Calculated properties

formula	symmetry	system	method	remark	result	experimental value
Ca4AsSbO	I4mm	+1.6% biaxial strain in the (100) plane	HSE06	-	volume 25 Å³ per atom	-
fluorite-type PtSn2	Fm-3m	+2.4% biaxial strain in the (110) plane	SCAN	-	density of states within about 0.2 eV of the Fermi level 0.324 states/eV per atom; mean Fermi velocity 8.645 10⁵ m/s	-
CuSr2As2	C2/m	-	r2SCAN+rVV10	-	elastic constant (C44) 38.0 GPa; elastic constant (C55) 47.1 GPa; elastic constant (C66) 26.4 GPa; elastic constant (C15) -10.8 GPa; elastic constant (C25) -0.5 GPa; elastic constant (C35) -2.2 GPa	-
Hf4SiC2Sb	P-6m2	-	r2SCAN	-	shear modulus 81.6 GPa; Young's modulus 209 GPa; Poisson ratio 0.28; density 11.3 g/cm³; hydrostatic bulk modulus 160 GPa; universal anisotropy index 0.60	-
ordered Mg0.125Cd0.875Te	F-43m	vacancy on the magnesium sublattice, in the growth that favours it most	r2SCAN+rVV10 with HSE06 band edges	further charges may be stable	formation energy with Fermi level at valence band top (charge +1) 2.73 eV; formation energy with Fermi level at valence band top (charge 0) 2.07 eV; formation energy with Fermi level at valence band top (charge -1) 2.24 eV; formation energy with Fermi level at valence band top (charge -2) 2.94 eV	-
C14H21BrO3	P21	-	r2SCAN+rVV10 shifted to the HSE06 gap	-	refractive index at long wavelengths 1.68; electronic permittivity 2.81; refractive index at 589 nm 1.69; birefringence at long wavelengths 0.080; birefringence at 589 nm 0.086; Abbe number 62	-
Rh2AsO6	Pnnm	-	r2SCAN	-	magnetic moment 0.1 μB per atom	-
triclinic HfZrO4(001) [baddeleyite (001)] contacted by tetragonal TaP(001)	-	-	r2SCAN+rVV10 with HSE06 band edges	this method failed a lab check: a barrier's change between two metals on one substrate	electron barrier 1.60 eV; hole barrier 3.76 eV	-
Ga2S2Te	Cc	(010) surface plane, 13.9 Å film	r2SCAN+D4	-	surface electron affinity 4.3 eV	-
GaAuMg	P-62m	(10-10) surface plane, outermost layer Mg, subsurface Au	r2SCAN	-	outer atoms move out from slab middle (Mg) -0.03 Å	-
PtPdSrGe2	P4/nmm	-	r2SCAN	-	width of hyperbolic range 0.00 eV; mean interband ε2 from 800 to 2500 nm 40	-
ZnPt3Co2	P4/mmm	-	r2SCAN	metallic, and in good metals electrons carry most of the heat	bulk over shear modulus 2.47; longitudinal sound speed 4.64 km/s; transverse sound speed 2.38 km/s; mean sound speed 2.67 km/s; Debye temperature 332 K; minimum lattice thermal conductivity 0.92 W/(m K)	-
Rb2SiAs2	Ibam	electrons	HSE06 + spin-orbit coupling	-	Seebeck coefficient at 300 K (doping 1e+18 per cm³) -533 μV/K; Seebeck coefficient at 300 K (doping 1e+19 per cm³) -337 μV/K; Seebeck coefficient at 300 K (doping 1e+20 per cm³) -158 μV/K; Seebeck coefficient at 300 K (doping 1e+21 per cm³) -74 μV/K	-
Ru3Ti3Si2Ge	P-6	-	LDA	-	density of states within about 0.2 eV of the Fermi level 0.681 states/eV per atom	-
GaAl5P5As	Cm	at 3 GPa	HSE06	-	theoretical smallest direct gap 2.506 eV	-
AlAg8	I4/mmm	-	vdW-DF2	-	formation energy 0.0 eV per atom	-
In4AgTa5	P4/mmm	-	r2SCAN	-	lattice constant a 2.919 Å; lattice constant c 22.24 Å; density 12.89 g/cm³; mean distance to the nearest neighbour 2.919 Å; shortest distance from Ag to its first shell of neighbours 2.919 Å; longest distance from Ag to its first shell of neighbours 2.931 Å	-
ordered Na1.5Li0.5SnO3	C2/m	-	r2SCAN	-	energy above hull 20 meV/atom; cohesive energy 4.31 eV/atom; density 4.90 g/cm³; formation energy with spin-orbit coupling -1.943 eV/atom	-
ScSbNi2O6	R3	-	LDA	not the ground state	largest spin moment on one atom 1.526 μB	ordered moment = 1.87 μB (for Ni, in a helical model with equal moments, at 1.7 K, by neutron diffraction, on a powder)
AlSiO3	P-31m	temperature: 300	HSE06	-	lattice thermal conductivity in its best direction at 300 K by the Boltzmann equation in HSE06 66.21 W/(m K); mean lattice thermal conductivity with one isotope of each element at 300 K by the Boltzmann equation in HSE06 59.55 W/(m K); share of the heat-carrying phonons' scattering that is by four-phonon collisions at 300 K by the Boltzmann equation in HSE06 1.8 %; free path beyond which half of the heat is carried at 300 K by the Boltzmann equation in HSE06 134.6 nm; lattice thermal conductivity along a at 300 K by the Boltzmann equation in HSE06 66.21 W/(m K); lattice thermal conductivity along b at 300 K by the Boltzmann equation in HSE06 66.21 W/(m K)	-
AuIr2Y4	R-3m	-	r2SCAN	-	mean Bader basin volume (Y) 16.1 Å³; mean Bader basin volume (Ir) 35.9 Å³; mean Bader basin volume (Au) 26.6 Å³	-
CuCr2Ti2Te8	Imm2	-	SevenNet-l3i5 (machine-learned potential)	-	volume 27 Å³ per atom	-
Ta5EuK2O15	Pbam	-	r2SCAN	-	energy above hull 0.0 meV/atom; cohesive energy 6.84 eV/atom; density 7.40 g/cm³; formation energy with spin-orbit coupling -3.087 eV/atom	-
ordered Y2Ge0.25Si0.75Te	R-3m	-	r2SCAN+rVV10	-	theoretical band gap with spin-orbit coupling 0.00 eV	-